First-principles data

With r2SCAN with HSE06's shift, we obtain for silicon aluminum oxynitride glass (Al/(Si+Al) = 0.11, N/(N+O) = 0.82) (remark: a learned potential made the glass) a calculated Tauc bandgap Eg of 4.875 eV and a real part of the refractive index at 633 nm of 1.967.

Calculations on Ba3SrNb2O9 (#194) (+3% equibiaxial strain in (0001)) with DFT (r2SCAN) yield a (0001) out-of-plane strain of -2.741 %.

Calculations on spiroffite-type Co2Te3O8 with r2SCAN+U+rVV10 yield a shear modulus μ of 32 GPa and a Young's modulus (Y) of 81 GPa.

Calculations on Mn migration by the vacancy mechanism in hexagonal Mn3Sn (P63/mmc) (path: the easiest) with r2SCAN on a learned potential's paths yield a migration barrier of 0.72 eV.

Calculations on the Li self-interstitial (Li_i) in LiBO2 (#122) (in the growth limit that most favours this defect) with r2SCAN with HSE06 band edges yield a ΔEf(q = +1) with the Fermi energy at the VBM of -2.40 eV and a ΔEf(q = 0) with the Fermi energy at the VBM of 6.68 eV.

With DFT (r2SCAN), we obtain for Sr2YPd4Sb3 (#115) a Pd–Sb nearest-neighbor distance of 2.64 Å, an Y–Pd nearest-neighbor distance of 2.82 Å and a Sr–Sb nearest-neighbor distance of 3.42 Å.

With DFT (r2SCAN), we obtain for Pt4AuZn5 (#123) a shear modulus μ of 57.4 GPa, a Young's modulus (Y) of 156 GPa, a lateral contraction ratio ν of 0.35, a mass density of 15 g cm⁻³, an incompressibility K of 178 GPa and a universal anisotropy of 0.53.

Calculations on BaNiAs (#198) with DFT (r2SCAN) yield a real part of the dielectric constant at a wavelength of 633 nm of 0.76 and an imaginary dielectric function ε2(633 nm) of 13.

With DFT (PBEsol), we obtain for VTl2F4 (#139) (+2.4% equibiaxial strain in (001)) (remark: without LO-TO splitting) a maximum zone-center phonon frequency (no LO-TO splitting) of 403 1/cm.

With r2SCAN, against HSE06's band edges, we obtain for an Ir atom occupying a Ge lattice site (Ir_Ge) in BeGeAsP (#9) an EC − ED of 0.80 eV, an acceptor level above the VBM of 1.06 eV and an ionization energy of the deepest defect level, measured from the nearer band edge of 0.58 eV.

Calculations on holes in the valence band of Li2PbO3 (#15) with r2SCAN + SOC yield a thermopower at room temperature for a doping level of 1e+18 cm⁻³ of 795 μV K⁻¹, a thermopower at room temperature for a doping level of 1e+19 cm⁻³ of 597 μV K⁻¹, a thermopower at room temperature for a doping level of 1e+20 cm⁻³ of 399 μV K⁻¹ and a thermopower at room temperature for a doping level of 1e+21 cm⁻³ of 205 μV K⁻¹.

With r2SCAN+U, we obtain for a (001)-oriented surface of brannerite-type CoV2O6 (O termination above V) an outward displacement of the outermost O atoms relative to the slab centre of 0.11 Å.

Calculations on pyrope (Mg3Al2Si3O12) with r2SCAN with HSE06 band edges (remark: only lower bounds) yield a p-type pinning level above the valence band edge of 1.76 eV and an n-type doping limit (E_CBM − EF) of 1.76 eV.

With DFT (r2SCAN), we obtain for Y3HfN4 (#65) a (1/ρ)(dρ/dT) at room temperature of 0.47 % per K, a ρ(77 K) of 1.0 uOhm cm, a 8 nm wire resistivity at room temperature along the best of three axes of 33 uOhm cm, a 300 K current-weighted mean free path of conduction electrons of 13 nm, a Drude lifetime τD at room temperature of 13 fs and a κe (Wiedemann–Franz, 300 K) of 48 W m-1 K-1.

With DFT (r2SCAN), we obtain for Ti2TaPt3 (#74) a density of states at the Fermi level of 0.62 per eV per atom.

With DFT (r2SCAN), we obtain for Sr3P6O6N8 (P-3) a bulk-to-shear modulus ratio of 1.67, a longitudinal sound velocity of 6.63 km/s, a S-wave velocity VS of 3.83 km/s, an average acoustic velocity of 4.25 km/s, a TD of 551 K and an amorphous limit of the lattice thermal conductivity of 1.5 W m-1 K-1.

Calculations on interstitial H in Na2CuH3 (Cmce) with DD-RSH-CAM yield a (+1/0) level relative to the valence band maximum of 2.06 eV, a (+1/0) level's depth below the conduction band minimum of 2.74 eV, a (0/-1) level relative to the valence band maximum of 2.58 eV and a (0/-1) level's depth below the conduction band minimum of 2.22 eV.

Calculations on Lu2NS (#160) with DFT (PBEsol) yield a direction-averaged ρλ of 17.55 10⁻¹⁶ Ω m², a basal-plane ρλ of 13.33 10⁻¹⁶ Ω m², a ρλ along the c-axis of 47.84 10⁻¹⁶ Ω m², a ν (Hill average) of 0.214, a longitudinal wave velocity of the polycrystalline aggregate of 5.066 km/s and a transverse acoustic velocity vT in polycrystalline form of 3.054 km/s.

Calculations on electron carriers in Sr6CaZr(BO3)6 (#148) with HSE06 + SOC (remark: The electrons are so heavy that they may hop rather than move in bands, which the calculation assumes) yield a peak τ-scaled power factor σS²/τ at room temperature of 3.5 ×10¹⁰ W/(m K² s), a peak τ-scaled power factor σS²/τ at 600 K of 2.8 ×10¹⁰ W/(m K² s) and a peak τ-scaled power factor σS²/τ at 900 K of 2.1 ×10¹⁰ W/(m K² s).

With DFT (r2SCAN), we obtain for monoclinic Dy2O3 (C2/m) an average electron effective mass of 1.10 mₑ.

With DFT (r2SCAN), we obtain for Ca3Ni2Ge3 (#63) a nickel 3d occupation number per atom of 8.9, a mean energy of the filled nickel 3d states measured from the Fermi level of -1.85 eV, a germanium 4s occupation number per atom of 1.7, a mean energy of the filled germanium 4s states measured from the Fermi level of -8.41 eV, a germanium 4p occupation number per atom of 3.6 and a mean energy of the filled germanium 4p states measured from the Fermi level of -2.33 eV.

With r2SCAN + SOC, we obtain for Cu2CdSiSe2S2 (#5) (remark: The undoped crystal's own electrons and holes change the coefficient by 10 μV/K or more up to 10¹⁸ per cm³ at 900 K, and the second set's often at heavier doping and lower temperature too. Those values hang on the gap, and on giving electrons and holes the same relaxation time. r2SCAN usually makes a gap too narrow. HSE06 gives these bands a gap of 1.85 eV) a Seebeck coefficient S (undoped, DOS scattering, 600 K) of -870 μV K⁻¹ and a Seebeck coefficient S (undoped, DOS scattering, 900 K) of -560 μV K⁻¹.

Calculations on AgCdAlTe3 (#8) (wavelength: 540, thickness: 2000, diameter: 50, bias: 3, gap: HSE06, bands: semilocal) with AMSET (on r2SCAN's bands) yield a photodiode electron mobility μn of 486.7 cm2/V·s and a μp in the photodiode of 61.6 cm2/V·s.

Calculations on Cu2PbSTeSe (#4) with DFT (r2SCAN) (remark: without LO-TO splitting) yield a maximum zone-center phonon frequency (no LO-TO splitting) of 307 1/cm.

Calculations on TiRh (P4/mmm) (-1.5% uniaxial strain along [001]) with TM yield a mean atomic volume of 14.6 Å³ per atom. As measured, unstrained TiRh (P4/mmm) has a volume of 14.60 Å³/atom (diffraction).

With r2SCAN+rVV10, we obtain for Pd3VTe4 (P-43m) a mean atomic volume of 26.4 Å³ per atom.

Calculations on holes in the valence band of BaGeN2 (#64) with HSE06 + SOC yield a thermopower at 900 K for a doping level of 1e+18 cm⁻³ of 770 μV K⁻¹, a thermopower at 900 K for a doping level of 1e+19 cm⁻³ of 572 μV K⁻¹, a thermopower at 900 K for a doping level of 1e+20 cm⁻³ of 376 μV K⁻¹ and a thermopower at 900 K for a doping level of 1e+21 cm⁻³ of 201 μV K⁻¹.

Calculations on CdHg2In3Sb3S3 (#8) with DFT (r2SCAN) yield a highest Γ-point phonon frequency of the simulation cell of 285.6 1/cm and a mixing energy relative to CdInSbS and HgInSbS in the R3m structure of -1.798 meV atom⁻¹.

With MACE-MPA-0+D3(BJ) (machine-learned potential), we obtain for rhombohedral Sb2Te3 (+1.6% [1-100] uniaxial strain, lateral dimensions fixed) (remark: without LO-TO splitting) a maximum zone-center phonon frequency (no LO-TO splitting) of 172 1/cm. When unstrained Sb2Te3 (rhombohedral, R-3m) is measured, the highest zone-centre phonon is 165 cm⁻¹ (Raman spectroscopy).

With hybrid DFT (HSE06), we obtain for the Be-O pair (Be_C–O_C) in C (#227) a (+1/0) level relative to the valence band maximum of 0.40 eV, a (+1/0) level's depth below the conduction band minimum of 4.90 eV, a (0/-1) level relative to the valence band maximum of 2.26 eV, a (0/-1) level's depth below the conduction band minimum of 3.05 eV, a (-1/-2) level relative to the valence band maximum of 4.55 eV and a (-1/-2) level's depth below the conduction band minimum of 0.75 eV.

With DFT (r2SCAN), we obtain for ScAuSb2 (#129) a density of states at the Fermi energy including spin-orbit interaction of 0.27 per eV per atom.

Calculations on NbAuLi (#67) (in the NbAuAg lattice) with SevenNet-0 (machine-learned potential) (remark: doubtful: it relaxed to a cell whose proportions differ from the given one's by over 8%) yield a lowest Γ-point phonon frequency excluding acoustic modes (imaginary reported as negative) of 34.46 1/cm.